Mg4Se3S [P63mc] by DFT (PBEsol) → volume per atom 25.2 Å³/atom
HoCuGe [P6$_{3}$/mmc] by r2SCAN meta-GGA → volume per atom 18.7 Å³/atom
WMoPtAl [F-43m] by DFT-LDA → volume per atom 14.8 Å³/atom
OsOBrCl [Imm2] by r2SCAN+rVV10 → volume per atom 19.5 Å³/atom
MoN [Pm-3m] by DFT (PBEsol) → volume per atom 11.3 Å³/atom; vs experiment: MoN (P63mc): volume = 10.01 Å³/atom (diffraction)
NbRhSi [F-43m] by r2SCAN meta-GGA → volume per atom 16.9 Å³/atom; vs experiment: NbRhSi (Pnma): volume = 14.48 Å³/atom (diffraction)
NpCl$_{6}$ [R-3] by r2SCAN+rVV10 → volume per atom 28.3 Å³/atom
LaCrN$_{2}$H [P4/mmm] by r2SCAN meta-GGA → volume per atom 10.9 Å³/atom